Experimental results

When Zn3P2 (tetragonal, P42/nmc, Z = 8) is measured, the conventional cell volume is 749.4 Å³, or 18.73 Å³ per atom.
When C5H9N9 (P21/m, 46 atoms per cell, 200 K, diffraction) is measured, the conventional cell volume is 428.9 Å³, or 9.32 Å³ per atom.
Researchers measured TbCrO3 (Pnma, 20 atoms per cell, powder, X-ray diffraction) and found that its conventional cell volume is 221.4 Å³, or 11.07 Å³ per atom.
Researchers measured C16H15O4S (P-1, 72 atoms per cell, 100 K, diffraction) and found that its conventional cell volume is 704.5 Å³, or 9.78 Å³ per atom.